{"compound": "CoCrF6", "space_group": "P-1", "system": "at T = 600 K", "method": "r²SCAN+U", "lattice thermal conductivity κL in the a direction [W m⁻¹ K⁻¹]": 4.0, "κL along b [W m⁻¹ K⁻¹]": 4.3, "κL,c [W m⁻¹ K⁻¹]": 5.7}
{"compound": "demicheleite-(I) (BiSI)", "system": "at T = 300 K", "method": "r²SCAN+rVV10", "lattice thermal conductivity κL in the a direction [W m⁻¹ K⁻¹]": 0.46, "κL along b [W m⁻¹ K⁻¹]": 2.7, "κL,c [W m⁻¹ K⁻¹]": 0.59}
{"compound": "Bi3Al5O12", "space_group": "Ia-3d", "system": "at T = 300 K", "method": "r²SCAN", "phononic part of the thermal conductivity [W m⁻¹ K⁻¹]": 2.4, "isotopically pure lattice thermal conductivity [W m⁻¹ K⁻¹]": 2.4, "lattice thermal conductivity κL for 100 nm grains [W m⁻¹ K⁻¹]": 2.0, "lattice thermal diffusivity [mm²/s]": 0.90, "ρc_v [MJ/(m³ K)]": 2.64, "heat-capacity-weighted relative anharmonic linewidth (% of phonon frequency)": 3.7}
{"compound": "LaAlO3", "space_group": "Cmcm", "system": "at T = 300 K", "method": "r²SCAN", "phononic part of the thermal conductivity [W m⁻¹ K⁻¹]": 3.9, "isotopically pure lattice thermal conductivity [W m⁻¹ K⁻¹]": 3.9, "lattice thermal conductivity κL for 100 nm grains [W m⁻¹ K⁻¹]": 2.6, "lattice thermal diffusivity [mm²/s]": 1.9, "ρc_v [MJ/(m³ K)]": 2.07, "heat-capacity-weighted relative anharmonic linewidth (% of phonon frequency)": 2.5, "lab value": "LaAlO3 (R-3c): thermal conductivity 9 W/(m K) (295 K)"}
{"compound": "Na6WP4", "space_group": "P63mc", "system": "at 300 K", "method": "r²SCAN", "lattice thermal conductivity κL in the a direction [W m⁻¹ K⁻¹]": 1.8, "κL along b [W m⁻¹ K⁻¹]": 1.8, "κL,c [W m⁻¹ K⁻¹]": 2.2}
{"compound": "sillenite-type Bi12VO20", "system": "at T = 300 K", "method": "r²SCAN+U", "remark": "metallic, and in good metals electrons carry most of the heat; the lattice part leaves out scattering by electrons, so may be too high", "phononic part of the thermal conductivity [W m⁻¹ K⁻¹]": 0.93, "isotopically pure lattice thermal conductivity [W m⁻¹ K⁻¹]": 0.93, "lattice thermal conductivity κL for 100 nm grains [W m⁻¹ K⁻¹]": 0.83, "lattice thermal diffusivity [mm²/s]": 0.43, "ρc_v [MJ/(m³ K)]": 2.14, "heat-capacity-weighted relative anharmonic linewidth (% of phonon frequency)": 5.0}
{"compound": "RbKZn2Sb2", "space_group": "P-3m1", "system": "at T = 300 K", "method": "r²SCAN+rVV10", "phononic part of the thermal conductivity [W m⁻¹ K⁻¹]": 2.7, "isotopically pure lattice thermal conductivity [W m⁻¹ K⁻¹]": 2.7, "lattice thermal conductivity κL for 100 nm grains [W m⁻¹ K⁻¹]": 1.9, "lattice thermal diffusivity [mm²/s]": 2.1, "ρc_v [MJ/(m³ K)]": 1.27, "heat-capacity-weighted relative anharmonic linewidth (% of phonon frequency)": 2.0}
{"compound": "MgSnAsP", "space_group": "I212121", "system": "at 600 K", "method": "r²SCAN+rVV10", "lattice thermal conductivity κL in the a direction [W m⁻¹ K⁻¹]": 5.5, "κL along b [W m⁻¹ K⁻¹]": 5.7, "κL,c [W m⁻¹ K⁻¹]": 5.9}
{"compound": "BiSbTe", "space_group": "Pnma", "system": "at T = 600 K", "method": "r²SCAN+rVV10", "lattice thermal conductivity κL in the a direction [W m⁻¹ K⁻¹]": 0.46, "κL along b [W m⁻¹ K⁻¹]": 0.98, "κL,c [W m⁻¹ K⁻¹]": 0.31}
{"compound": "BaMgBiF", "space_group": "P4/nmm", "system": "at T = 600 K", "method": "r²SCAN+rVV10", "phononic part of the thermal conductivity [W m⁻¹ K⁻¹]": 1.8, "isotopically pure lattice thermal conductivity [W m⁻¹ K⁻¹]": 1.8, "lattice thermal conductivity κL for 100 nm grains [W m⁻¹ K⁻¹]": 1.4, "lattice thermal diffusivity [mm²/s]": 1.1, "ρc_v [MJ/(m³ K)]": 1.55, "heat-capacity-weighted relative anharmonic linewidth (% of phonon frequency)": 4.4}
{"compound": "CaMg14NiO16", "space_group": "Pmmm", "system": "at T = 300 K", "method": "r²SCAN+U", "lattice thermal conductivity κL in the a direction [W m⁻¹ K⁻¹]": 23, "κL along b [W m⁻¹ K⁻¹]": 23, "κL,c [W m⁻¹ K⁻¹]": 24}
{"compound": "Ba3Hf2ZrO9", "space_group": "P-3m1", "system": "at T = 300 K", "method": "r²SCAN", "phononic part of the thermal conductivity [W m⁻¹ K⁻¹]": 5.9, "isotopically pure lattice thermal conductivity [W m⁻¹ K⁻¹]": 5.9, "lattice thermal conductivity κL for 100 nm grains [W m⁻¹ K⁻¹]": 4.6, "lattice thermal diffusivity [mm²/s]": 2.5, "ρc_v [MJ/(m³ K)]": 2.36, "heat-capacity-weighted relative anharmonic linewidth (% of phonon frequency)": 2.5}